Compound  Space group  System  observed  Theory  Remark  Result
tetragonal PdNiSn<sub>4</sub>  P4/mmm  under 4 GPa  -  DFT (LDA)  -  density of states within about 0.2 eV of the Fermi level 0.399 states/eV per atom
Hf4CrAlN2  P-6m2  -  -  vdW-DF-C09  doubtful  density of states within about 0.2 eV of the Fermi level 1.036 states/eV per atom
MnNi3Ga  C2/c  (001) surface, 8.2 Å film  -  DFT-PBEsol  -  density of states within about 0.2 eV of the Fermi level 0.878 states/eV per atom; spin polarisation near the Fermi level -7.34 %; largest spin moment on one atom 3.492 μB
tetragonal Fe<sub>5</sub>NiGa<sub>2</sub>  I4/mmm  ε<sub>biax</sub> = -3% in the (100) plane  -  optB86b-vdW  -  density of states within about 0.2 eV of the Fermi level 0.783 states/eV per atom; spin polarisation near the Fermi level -35.08 %; largest spin moment on one atom 2.312 μB
Sr<sub>2</sub>Pt<sub>3</sub>Zn<sub>6</sub>  -  (10-10) slab, ca. 13 Å thick, in the ordered crystal's own setting, outermost Pt sites occupied by Ag  -  DFT-HSE06  -  density of states within about 0.2 eV of the Fermi level 0.353 states/eV per atom
tetragonal Sc<sub>3</sub>AgGa<sub>2</sub>  P4/mmm  -  -  DFT-PBEsol  -  density of states within about 0.2 eV of the Fermi level 0.777 states/eV per atom; shear modulus (Hill average) 27.51 GPa; Young's modulus (Hill average) 74.71 GPa; elastic constant C11 106.4 GPa; elastic constant C12 69.44 GPa; elastic constant C13 85.93 GPa
orthorhombic Rh<sub>3</sub>AsP  I2<sub>1</sub>2<sub>1</sub>2<sub>1</sub>  ε<sub>biax</sub> = +2.4% in the (100) plane  -  DFT-r2SCAN  -  density of states within about 0.2 eV of the Fermi level 0.474 states/eV per atom; energy relative to the unstrained cell 15.80 meV/atom; mean in-plane stress, positive in tension 6.954 GPa
Sc2CuAl  Amm2  -  -  DFT-HSE06  -  density of states within about 0.2 eV of the Fermi level 0.577 states/eV per atom; mean Fermi velocity 4.085 10⁵ m/s
hexagonal TiCu<sub>3</sub>  P6<sub>3</sub>/mmc  -  -  DFT-PBEsol  -  density of states within about 0.2 eV of the Fermi level 0.983 states/eV per atom; shear modulus (Hill average) 40.40 GPa; Young's modulus (Hill average) 111.6 GPa; elastic constant C11 196.1 GPa; elastic constant C12 158.0 GPa; elastic constant C13 104.1 GPa
orthorhombic CuGe<sub>2</sub>SSe<sub>2</sub>  Imm2  -  -  DFT-HSE06  -  density of states within about 0.2 eV of the Fermi level 0.246 states/eV per atom
trigonal TiZrTaSe<sub>6</sub>  P3m1  -  -  DFT (LDA)  -  density of states within about 0.2 eV of the Fermi level 0.413 states/eV per atom
SnGe3Pb6  I-4m2  +3% biaxial strain in the (001) plane  -  DFT-PBEsol  -  density of states within about 0.2 eV of the Fermi level 0.257 states/eV per atom; energy relative to the unstrained cell 7.303 meV/atom; mean in-plane stress, positive in tension 1.058 GPa
cubic ZnPtAs  F-43m  -  -  AM05  -  density of states within about 0.2 eV of the Fermi level 0.381 states/eV per atom; mean Fermi velocity 7.776 10⁵ m/s; Drude plasma energy (mean over directions) 6.132 eV; resistivity times mean free path, ρλ (mean over directions) 10.97 10⁻¹⁶ Ω m²
orthorhombic CoPd<sub>5</sub>  Cmmm  -  -  DFT (LDA)  -  density of states within about 0.2 eV of the Fermi level 1.474 states/eV per atom; spin polarisation near the Fermi level -53.95 %; largest spin moment on one atom 2.102 μB
rhombohedral Mn (elemental manganese)  R-3m  under 15 GPa  -  DFT (LDA)  -  density of states within about 0.2 eV of the Fermi level 1.278 states/eV per atom; mean Fermi velocity 3.221 10⁵ m/s
hexagonal ReIn  P6/mmm  lattice parameters set to MnIn values  -  DFT-HSE06  -  density of states within about 0.2 eV of the Fermi level 0.386 states/eV per atom
tetragonal TiNbAl<sub>6</sub>  P4/mmm  -  -  vdW-DF3-opt1  -  density of states within about 0.2 eV of the Fermi level 0.291 states/eV per atom
hexagonal Ti<sub>4</sub>AlO<sub>2</sub>S  P-6m2  -  -  rSCAN  -  density of states within about 0.2 eV of the Fermi level 0.585 states/eV per atom
AgSn2  Fm-3m  -1.6% biaxial strain in the (111) plane  -  HSEsol  -  density of states within about 0.2 eV of the Fermi level 0.395 states/eV per atom; mean in-plane stress, positive in tension 1.540 GPa
monoclinic MoP<sub>2</sub> (molybdenum diphosphide)  C2/m  +1.2% axial strain in the [001] direction  -  DFT-r2SCAN  -  density of states within about 0.2 eV of the Fermi level 0.205 states/eV per atom; energy relative to the unstrained cell 1.989 meV/atom; uniaxial stress, positive in tension 3.787 GPa
B2 TiAu  Pm-3m  under 7.5 GPa  TiAu (Pmma): ordered moment 0.15 μB (for Ti, at 2 K, by neutron diffraction, on a polycrystal)  MS0  -  density of states within about 0.2 eV of the Fermi level 0.661 states/eV per atom; mean Fermi velocity 3.983 10⁵ m/s; spin polarisation near the Fermi level 11.17 %; largest spin moment on one atom 0.778 μB
cubic MgRhNiIn  F-43m  (110) facet, thickness t = 4.4 Å  -  r2SCAN+rVV10  -  density of states within about 0.2 eV of the Fermi level 0.593 states/eV per atom
trigonal U<sub>2</sub>N<sub>2</sub>S  P-3m1  -  ordered moment 1.3 μB (for U, 4.2 K)  r2SCAN-L  -  density of states within about 0.2 eV of the Fermi level 0.906 states/eV per atom; spin polarisation near the Fermi level 99.89 %; largest spin moment on one atom 1.977 μB
hexagonal ordered YTe<sub>0.5</sub>S<sub>0.5</sub>  P6<sub>3</sub>/mmc  -  -  DFT-PBEsol  -  density of states within about 0.2 eV of the Fermi level 0.264 states/eV per atom; shear modulus (Hill average) 47.62 GPa; Young's modulus (Hill average) 120.2 GPa; elastic constant C11 125.7 GPa; elastic constant C12 52.99 GPa; elastic constant C13 65.98 GPa